DFT results

formula  symmetry  system  measured  method  remark  result
VAu  P4/nmm  at 4 GPa  -  MACE-MPA-0 (machine-learned potential)  -  V/N 15.1 Å³ per atom
Fe<sub>3</sub>At<sub>8</sub>  #12  -  -  r²SCAN+rVV10  -  energy above hull (E<sub>hull</sub>) 12 meV atom⁻¹; mass density 7.10 g cm⁻³; formation enthalpy with spin-orbit coupling -0.011 eV per atom
LiMgN  #131  -  LiMgN (antifluorite type): density = 2.41 g/cm³  DFT (r2SCAN)  -  mass density 2.189 g cm⁻³; average nearest-neighbor distance 1.934 angstrom; a 3.565 angstrom; lattice parameter c 5.402 angstrom; average distance from the Li site to its first coordination shell 1.783 angstrom
Mo<sub>2</sub>Si<sub>3</sub>C<sub>5</sub>  #160  +2% biaxial strain in the (0001) plane  -  PET-OMat-S (machine-learned potential)  -  energy difference ΔE with respect to the unstrained lattice 10.52 meV atom⁻¹; ⟨σ<sub>∥</sub>⟩ (tension positive) 7.232 GPa
Fe<sub>6</sub>O<sub>7</sub>F<sub>5</sub>  #5  at 600 K  -  r²SCAN+U  -  median velocity of phonons carrying heat along the best-conducting direction 3.0 km/s; τ<sub>median</sub> of heat carriers along the axis of largest κ 2.2 ps
Ir<sub>3</sub>Ni<sub>2</sub>Co<sub>3</sub>  #12  -  -  DFT (r2SCAN)  -  shear modulus G 111 GPa; tensile modulus 286 GPa; Poisson ratio 0.28; mass density 14.7 g cm⁻³; bulk modulus of elasticity 220 GPa; universal anisotropy index (5G_V/G<sub>R</sub> + K<sub>V</sub>/K<sub>R</sub> − 6) 1.0
alpha-Bi<sub>2</sub>Mg<sub>3</sub>  -  -  -  r²SCAN with spin–orbit coupling  The undoped crystal's own electrons and holes change the coefficient by 10 μV/K or more up to 10²⁰ per cm³ at 300 K, up to 10²⁰ at 600 K and up to 10²⁰ at 900 K, and the second set's often at heavier doping and lower temperature too. Those values, of which some even have their sign reversed, hang on the overlap, and on giving electrons and holes the same relaxation time. r2SCAN can close a real gap. HSE06 gives these bands no gap  undoped conductivity σ along lattice vector a divided by scattering time τ at 300 K 10 ×10¹⁸ per Ω m s; undoped conductivity σ along lattice vector a divided by scattering time τ at 600 K 14 ×10¹⁸ per Ω m s; undoped conductivity σ along lattice vector a divided by scattering time τ at 900 K 20 ×10¹⁸ per Ω m s; undoped conductivity σ along lattice vector c divided by scattering time τ at 300 K 20 ×10¹⁸ per Ω m s; undoped conductivity σ along lattice vector c divided by scattering time τ at 600 K 23 ×10¹⁸ per Ω m s; undoped conductivity σ along lattice vector c divided by scattering time τ at 900 K 28 ×10¹⁸ per Ω m s
NiPdTe4  P2/m  -  -  r²SCAN+rVV10  -  C44 46.4 GPa; C55 21.2 GPa; C66 23.7 GPa; C15 -3.2 GPa; C25 -11.3 GPa; C35 6.4 GPa
alpha-Si<sub>3</sub>N<sub>4</sub>  -  neutral Si vacancy, site 6c at 0.08 0.51 0, Si-rich  -  DFT (r2SCAN)  -  formation energy without structural relaxation 12.86 eV; net moment change 2 Bohr magnetons
ordered Zr<sub>0.5</sub>Ti<sub>0.5</sub>Nb<sub>2</sub>  #10  -  -  DFT (r2SCAN)  -  unscreened Drude ħω_p 5.40 eV; minimum unscreened plasma energy over polarizations 4.60 eV; energy of the lowest plasmon mode 12.66 eV; Q<sub>LSP</sub> (−ε′/ε″) at 633 nm 0.51; solar absorptance of an opaque sample 32 %; daylight transmittance of a 10 nm film 22 %
Np<sub>2</sub>Sr<sub>3</sub>BaN<sub>6</sub>  #12  -  -  DFT (r2SCAN)  -  n-type DOS effective mass 0.75 m0; N<sub>c</sub> at 300 K 1.6e+19 cm^-3; gap to the next-higher conduction band in the same spin channel 0.53 eV; hole mass 13 m0; density-of-states mass m<sub>d</sub>* for holes 9.3 m0; hole effective density of states (Nv) at 300 K 7.2e+20 cm^-3
ordered Rb<sub>0.5</sub>Li<sub>0.5</sub>Br  #71  -  Rb0.5Li0.5Br (Cmcm): volume = 31.56 Å³/atom (diffraction)  DFT (r2SCAN)  -  V/N 31.6 Å³ per atom
NiPdZn2As2  P-4m2  +1.5% uniaxial strain along [100], other dimensions held  -  DFT (r2SCAN)  -  average nearest-neighbor distance 2.460 angstrom; shortest Ni–neighbor distance in the first coordination shell 2.419 angstrom; maximum distance from Ni to its first-shell neighbors 2.459 angstrom
AgCu  P4/mmm  -  -  N12  -  lowest ω<sub>opt</sub>(Γ) (< 0 if imaginary) 154.9 cm-1
AcCaPH<sub>2</sub>  #63  -  -  r²SCAN with spin–orbit coupling  -  spin splitting ΔE<sub>VB</sub> 0.00 meV; α (VB spin splitting) 0.00 eV Å; conduction-electron spin splitting 0.00 meV; conduction-band spin-splitting coefficient α 0.00 eV Å
Bi<sub>2</sub>BaB<sub>4</sub>O<sub>10</sub>  #14  F on the O site, site 4e at 0.44 0.12 0.41  -  r²SCAN with HSE06 band edges  -  ZPL (h⁺ capture at q = 0) 3.48 eV; Franck-Condon shift d<sub>FC</sub> for capture of a hole by a center of charge 0 1.07 eV; ⟨ħω⟩ (h⁺ capture, initial q = 0) 55 meV; lower bound on the Huang–Rhys factor S for hole capture in charge state 0 19.4; classical hole capture barrier (q = 0) 1.36 eV; peak photon energy emitted if hole capture by the 0 charge state is radiative 2.41 eV